Calculations on Ba1 Mn1 Se2 (P21/c) with r2SCAN+rVV10 yield a mean Bader charge on barium atoms of 1.45 e, a mean Bader charge on manganese atoms of 1.08 e and a mean Bader charge on selenium atoms of -1.27 e.
Calculations on Fe8 In1 Ta3 (P3m1) with r2SCAN meta-GGA yield a Fe–Fe nearest-neighbor distance of 2.40 Å, a shortest Ta–Fe distance of 2.79 Å and a shortest Fe–In distance of 2.86 Å.
With r2SCAN meta-GGA, we obtain for Ba3 O9 Ti2 Zr1 (P-3m1) a Ba 5p electron count per atom (filled states) of 5.9, a DOS-weighted average of E − E_VBM over occupied Ba 5p states of -10.24 eV, a Zr 4d electron count per atom (filled states) of 1.9, a DOS-weighted average of E − E_VBM over occupied Zr 4d states of -2.96 eV, a Ti 3d electron count per atom (filled states) of 2.0 and a DOS-weighted average of E − E_VBM over occupied Ti 3d states of -2.88 eV.
Calculations on Ge1 O1 Pu1 Se2 (P21/m) with HSE06 hybrid DFT yield a calculated band gap of 0.00 eV.
Calculations on Ga1 O4 Os1 (P21/c) with r2SCAN with the gap of HSE06, with independent particles yield an extinction coefficient κ of the film at a wavelength of 248 nm of 1.31 and a thin-film refractive index (n) at λ = 248 nm of 2.14.
Calculations on amorphous Ge42P8Se31Te19 with r2SCAN+rVV10 (remark: a learned potential made the glass) yield a harmonic heat capacity at 100 K of 0.213 kJ/(kg K), a harmonic heat capacity at 150 K of 0.253 kJ/(kg K), a harmonic heat capacity at 200 K of 0.273 kJ/(kg K), a harmonic heat capacity at 250 K of 0.283 kJ/(kg K), a harmonic heat capacity at room temperature of 0.290 kJ/(kg K) and a harmonic heat capacity at 400 K of 0.296 kJ/(kg K).
Calculations on GeRuO4 (Cmmm) (temperature: 300, mass of: O, mass: 8.0) with Boltzmann equation in r2SCAN, with O's mass set to 8 yield a mean relative phonon linewidth at room temperature (BTE, r2SCAN, one element's mass changed) of 0.62 %, a coherence fraction κC/(κP + κC) at room temperature from r2SCAN BTE calculations with one element's mass modified of 0.20 %, a four-phonon contribution to the total scattering rate of heat-carrying phonons at room temperature with one element's mass modified (BTE, r2SCAN) of 2.8 % and a phonon MFP at 50% κL accumulation at room temperature from the r2SCAN BTE with the atomic mass of one element modified of 121.4 nm.
Calculations on Ni2 Si5 Zr1 (I4/mmm) with SOGGA yield a cell volume per atom of 13.3 Å³/atom.
With HSE06 + spin-orbit coupling, we obtain for p-type conduction in Ba1 Ca1 O6 Zr2 (Imm2) an absolute Seebeck coefficient S(T = 300 K) at doping level N = 1e+18 cm⁻³ of 702 μV/K, an absolute Seebeck coefficient S(T = 300 K) at doping level N = 1e+19 cm⁻³ of 504 μV/K, an absolute Seebeck coefficient S(T = 300 K) at doping level N = 1e+20 cm⁻³ of 312 μV/K and an absolute Seebeck coefficient S(T = 300 K) at doping level N = 1e+21 cm⁻³ of 144 μV/K.
Calculations on ordered Mg0.25Cd0.25Zn0.5 (I4/mmm) with SCAN yield a cell volume per atom of 17.2 Å³/atom.
Calculations on the (21-1) surface plane of arsenopyrite-type CoSb2 (spin-restricted) with r2SCAN meta-GGA yield a surface formation energy of 0.94 J/m2.
With r2SCAN+rVV10, we obtain for the Mo2C (111) (ζ-Fe2N structure)/Ag (001) interface a work of separation of 2.48 J/m2, a work of adhesion Wad (at most 2γ_metal) of 2.48 J/m2, an angle of contact of 23.4 degrees and an equilibrium interfacial distance d0 of 1.36 Å.
With r2SCAN meta-GGA, we obtain for Cr1 Ni12 Si3 (P4/mmm) a volume scaling exponent of the magnetic moment of 3.11 and a bulk modulus (K) of 229 GPa.
With DFT (PBEsol), we obtain for CaWO4 (I41/a) (+1.5% shear strain between [001] and [110]) a static dielectric constant ε0 of 11.5. Experimentally, unstrained CaWO4 (I41/a) has a static permittivity of 10.7 (powder, microwave permittivity measurement).
Calculations on Mn1 N3 Zr2 (Immm) with r2SCAN meta-GGA yield an ε′(633 nm) of 12 and an ε2 at 633 nm of 10.
With DFT (PBEsol), we obtain for Ga1 In1 P1 Sb1 (R3m) a frequency of the lowest Γ-point optical mode (negative values denote imaginary frequencies) of 29.82 cm⁻¹.